Simulation summary

formula, space group, case, theory, remark, result, expt.
SrCuScSe3, P21/m, -, r²SCAN, -, volume 23.5 Å³ per atom, -
AlGeO3, P-31m, "C on O's site, in the growth that favours it most", r2SCAN with HSE06 band edges, -, formation energy with Fermi level in mid gap 5.47 eV, -
Cr₂WSe₅, "P3̄, trigonal", -, r2SCAN+rVV10, the magnetic order is undecided, largest atomic moment 3.24 μB; size of the spin polarisation at Fermi level 100 %, -
Na₃Mn(BO₃)(PO₄), "P2₁/m, monoclinic", -, HSE06, -, sizes of the largest moments within atomic spheres (Mn) 3.42 μB, -
Mg₅Pd₆Ga, "Immm, orthorhombic", -, r²SCAN, -, plasma frequency 6.50 eV; rms Fermi velocity 8.18 ×10⁵ m/s; resistivity times mean free path 9.94 ×10⁻¹⁶ Ω m²; lowest plasma frequency 6.03 eV; highest plasma frequency 6.98 eV; resistivity times mean free path along best axis 8.95 ×10⁻¹⁶ Ω m², -
delafossite AgAlO₂, "R3̄m, rhombohedral", +1% biaxial strain parallel to (0001), MVS, -, theoretical band gap 2.05 eV, "unstrained AgAlO2 (3-layer polytype, R-3m): band gap = 3.2 eV (powder, diffuse reflectance)"
LaNiCuIn₅, "Imm2, orthorhombic", -, r²SCAN, -, bulk modulus 76 GPa, -
Al₂Sc₂Zr, "I4/mmm, tetragonal", -, PBEsol, -, formation energy -0.18 eV per atom, -
(101̄0) hexagonal AgNiO₂ surface, "P6₃/mmc, hexagonal", "AgO₂-terminated, with 2 Ni beneath", r²SCAN, -, tensile surface stress averaged over directions 3.4 N/m, -
F-43m InP(110) on Pnma ScAlO3(100), -, -, r2SCAN+rVV10, -, work of separation 0.68 J/m²; shortest distance across 1.69 Å; interface dipole 0.94 eV, -
LuTa3O9, P21/m, -, HSE06, -, theoretical band gap 5.02 eV, -
La₂OSeF₂, "R3̄m, rhombohedral", "zirconium incorporated on the lanthanum sublattice (Zr_{La}), 6c position, (x, y, z) = (0, 0, 0.13), growth chemical potentials minimizing the defect's E_form", r2SCAN with HSE06 band edges, further charges may be stable, formation energy with Fermi level at valence band top (charge +2) -1.68 eV; formation energy with Fermi level at valence band top (charge +1) -1.89 eV; formation energy with Fermi level at valence band top (charge -1) 4.52 eV, -
Dy₂CdTe₄, "Fd3̄m, cubic", T = 300 K, r2SCAN+rVV10, -, frequency below which heat is carried (50%) 20 cm-1; frequency below which heat is carried (90%) 53 cm-1, -
stannite Cu2ZnSiS4, I-42m, electrons, HSE06 + SOC, -, Seebeck coefficient at 600 K (doping 1e+18 per cm³) -409 μV/K; Seebeck coefficient at 600 K (doping 1e+19 per cm³) -220 μV/K; Seebeck coefficient at 600 K (doping 1e+20 per cm³) -96 μV/K, -
chalcopyrite AgGaSe₂, -, fluorine incorporated on the selenium sublattice (F_{Se}), HSE06, -, transition level above valence band (+1/-1) 1.26 eV; transition level below conduction band (+1/-1) 0.17 eV, -
zinc-blende MgSe, "F4̄3m, cubic", -, HSE06+D3, -, theoretical band gap 3.82 eV, "band gap = 4.05 eV (zinc blende, 300 K)"
Fm-3m CaO(100) on F-43m AlP(100), -, -, r2SCAN+rVV10 with HSE06 band edges, -, valence offset (film less substrate) -2.41 eV; conduction offset (film less substrate) 0.635 eV, -
C10H24Cl4CuN4S2, P-1, -, r2SCAN+rVV10 shifted to the HSE06 gap, -, onset of direct absorption at 1 per μm 3.06 eV; theoretical onset above band gap 0.02 eV; onset of direct absorption at 10 per μm 4.05 eV; direct absorption at 589 nm 0.00 per μm; efficiency of an ideal solar cell 0.5 μm thick by direct absorption 1.2 %, -
Zn₃In₂Se₆, "P3m1, trigonal", -, r2SCAN+rVV10, -, "electrons per atom (filled shells, Zn 3d) 10; band centre from the valence band top (filled shells, Zn 3d) -7.07 eV; electrons per atom (filled shells, In 5s) 1.0; band centre from the valence band top (filled shells, In 5s) -7.22 eV; electrons per atom (filled shells, In 5p) 1.6; electrons per atom (filled shells, Se 4p) 4.8", -
AgCoO₂, "P6₃/mmc, hexagonal", T = 300 K, r2SCAN+U, -, lattice thermal conductivity within one 100 nm grain (a) 53 W/(m K); lattice thermal conductivity within one 100 nm grain (b) 53 W/(m K); lattice thermal conductivity within one 100 nm grain (c) 19 W/(m K), -
Ca₃Mg₃Ga₂, "P6̄2m, hexagonal", -, PBEsol, -, elastic constant C33 39.70 GPa; elastic constant C44 23.79 GPa; Poisson's ratio (Hill average) 0.308; longitudinal speed of sound in a polycrystal 4.569 km/s; transverse speed of sound in a polycrystal 2.406 km/s; elastic Debye temperature 270.2 K, -
Y2AlSi2, Immm, -, r²SCAN, -, net magnetic moment 0.00 μB per atom, -
CsTlAgCl₃, "P2₁/m, monoclinic", -, r2SCAN+rVV10, -, hole mass (at 2° from [101]) 2.2 m_e; hole mass (along b) 6.4 m_e; hole mass (along [10−1]) 27 m_e, -
(112̄0) wurtzite GaP surface, -, -, r2SCAN+rVV10, -, surface energy 0.95 J/m², "GaP (F-43m): surface energy = 2.6 J/m² (single crystal, (100) face, indentation bend fracture)"
K₃LuSb₂O₆, "P3̄m1, trigonal", -, HSE06, -, theoretical band gap 3.71 eV, -
Pd8GaSn2, Immm, -, r²SCAN, -, states at Fermi level with spin-orbit coupling 0.30 per eV per atom, -
Ba₃Sr₂Ca₈, "C2/m, monoclinic", -, r²SCAN, -, volume 51.4 Å³ per atom, -
Ti4Ru3Pt, Pmmm, -, r²SCAN, -, elastic constant (C11) 337 GPa; elastic constant (C12) 171 GPa; elastic constant (C13) 167 GPa; elastic constant (C22) 333 GPa; elastic constant (C23) 157 GPa; elastic constant (C33) 338 GPa, -
K₂Bi(CO₃)(PO₄), "P2₁/m, monoclinic", -, r²SCAN, -, hole mass (along b) 0.52 m_e; hole mass (along a) 11 m_e, -
P6₃/mmc Mo₂GaC(101̄0) on F4̄3m InP(110), -, -, r2SCAN+rVV10, -, shortest distance across 2.45 Å; interface dipole -0.03 eV, -
MgMnMo2N4, P2/c, -, r²SCAN, -, distance to the next valence band of its spin 0.37 eV, -
La₃AgSnSe₇, "P6₃, hexagonal", -, r2SCAN+rVV10, -, bulk over shear modulus 2.00; longitudinal sound speed 3.85 km/s; transverse sound speed 2.11 km/s; mean sound speed 2.35 km/s; Debye temperature 235 K; minimum lattice thermal conductivity 0.51 W/(m K), -